Formula  Space group  System  experimental value  Functional  Remark  Result
rhombohedral Ge$_5$Si$_2$  R3m  pressure: 6 GPa  -  r2SCAN  -  calculated smallest direct gap 0.937 eV
trigonal CoN$_2$F$_2$  P$\bar{3}$m1  -  -  r2SCAN+rVV10  -  largest spin moment within a sphere 2.62 μB
PrAgSn  P63mc  -  -  r2SCAN  -  mean interband ε2 from 800 to 2500 nm 16
monoclinic Y$_2$V$_4$Al$_3$C$_3$  C2/c  -  -  r2SCAN  -  nearest neighbours (V–C) 2.01 Å; nearest neighbours (Y–C) 2.44 Å; nearest neighbours (Al–Al) 2.70 Å
Co3Ga2Ge  Cmmm  -  -  r2SCAN  -  reflectance (450 nm) 47 %; reflectance (550 nm) 45 %; reflectance (633 nm) 44 %; reflectance (650 nm) 44 %
L12 Pt$_3$In  -  +1.6% (111) biaxial strain  unstrained Pt3In (Pm-3m): volume 15.86 Å³/atom (diffraction)  r2SCAN  -  volume 16.4 Å³/atom
vimsite (calcium metaborate dihydrate)  -  -  -  r2SCAN  -  energy of formation -2.07 eV/atom
RbSmS2  R-3m  holes  -  r2SCAN + SOC  -  Seebeck coefficient at 300 K (doping 1e+18 per cm³) 507 μV/K; Seebeck coefficient at 300 K (doping 1e+19 per cm³) 314 μV/K; Seebeck coefficient at 300 K (doping 1e+20 per cm³) 157 μV/K; Seebeck coefficient at 300 K (doping 1e+21 per cm³) 54 μV/K
junction between Ge and AlAs grown on GaAs(110)  -  -  the interface of Ge with AlAs: conduction band offset 0.67 eV (AlAs's edge is the higher, average over several interfaces, amorphous or crystalline Ge, photoemission)  HSE06 + SOC  this method failed a lab check: barrier for electrons  electron barrier from the first layer into the second -0.000706 eV
CaOs2P2  I4/mmm  -  -  r2SCAN  -  interband ε2 (0.5 eV) 15; interband ε2 (0.75 eV) 16; interband ε2 (1 eV) 16; interband ε2 (1.25 eV) 16; interband ε2 (1.5 eV) 14; interband ε2 (2 eV) 8.1
β-germanium nitride  P6$_3$/m  germanium interstitial (Ge$_{\mathrm{i}}$)  -  r2SCAN with HSE06 band edges  further charges may be stable  unpaired electrons (charge +2) 0.00; unpaired electrons (charge +1) 1; unpaired electrons (charge 0) 0.00
O3-type NaCrS2  R-3m  -  density 3.3 g/cm³ (caswellsilverite, calculated from cell, X-ray)  r2SCAN  -  density 3.23 g/cm³; energy above competing phases -106 meV/atom; cohesive energy 3.89 eV/atom